Computed values

At the PET-OMAD-S (machine-learned potential) level, Mg3Sb2 in P-3m1 (at 3 GPa) shows a bulk modulus B0 of 57 GPa. Measurements on Mg3Sb2 (trigonal CaAl2Si2-type, P-3m1) at ambient pressure find a bulk modulus of 38 GPa (300 K, equation of state fit to powder XRD).

According to PBE, BiCrTeO6 in No. 163 has a cell volume per atom of 13.2 A^3/atom.

According to r2SCAN with independent particles and r2SCAN's gap, at 2000 nm, Na2PtTe2 in No. 36 (gap: own, wavelength: 2000, thickness: 500) has a refractive index at 2000 nm of 3.06 and an optical anisotropy Δn (2000 nm) of 0.888.

At the evGW0 level, Mg3O2(OH)2 in R-3m shows a calculated bandgap energy of 8.04 eV.

According to r2SCAN+U, Li7Co3O10 in No. 12 has a ΔEf of -1.64 eV per atom.

According to PBEsol, NiPtCu2 in I4/mmm has an average vF of 3.157 10⁵ m/s, a Voigt–Reuss–Hill shear modulus of 61.64 GPa, a VRH Young's modulus of 168.6 GPa, an elastic tensor component C11 of 257.4 GPa, an elastic tensor component C12 of 197.9 GPa and an elastic tensor component C13 of 187.0 GPa.

According to r²SCAN, Ta2H7SiAs3O18 in No. 1 has a clamped-ion dielectric permittivity ε(∞) of 3.16, a wavenumber of the lowest optical phonon at the Γ point of 69 cm⁻¹ and a frequency of the highest optical mode at the Γ point (LO–TO splitting included) of 3717 cm⁻¹.

At the r2SCAN+U+rVV10 level, NbVBr6 in No. 5 (remark: the magnetic order is undecided) shows a net spin moment of 0.00 μB/atom.

At the LDA level, NbWRhAl in P4mm shows an electronic density of states near the Fermi level (within about 0.2 eV) of 0.769 states/eV per atom and an average vF of 2.965 10⁵ m/s.

At the PBE level, Cd2Zn3S4Se in No. 8 shows a calculated largest energy gap near the Fermi level of 1.191 eV and a calculated energy gap between occupied and unoccupied states of 1.191 eV.

At the r²SCAN level, Mn2NiAs in Cmcm shows a ρ of 7.03 g/cm³, a cohesive energy of 3.84 eV per atom and a total DOS at the Fermi energy of 0.23 per eV per atom.

At the r²SCAN level, TaAgCuAl in No. 99 shows a ρ(300 K) of 10.8 uOhm cm.

At the PBEsol level, Ga5PAs3Sb in No. 8 shows a me* of 0.03 m_0.

According to PBEsol, RhCu in No. 59 has a ρ of 10.94 g/cm³, a mean nearest-neighbor separation of 2.564 Å, a lattice constant a of 2.650 Å, a b of 3.669 Å, a c of 5.195 Å and a mean distance between the rhodium site and the 12 closest atoms of 2.619 Å.

At the AM05 level, K2MgH4 in No. 139 shows a lowest zone-center optical phonon frequency (negative if imaginary) of 108.0 cm⁻¹, a mean high-frequency relative permittivity of 3.237, a static refractive index n(0) averaged over directions of 1.799 and a ne − no of -0.036.

At the LDA level, a free-standing 2D crystal of C (carbon) (bilayer, 0° twist, C atop C) shows an interlayer binding energy of the bilayer of 0.119 J/m^2.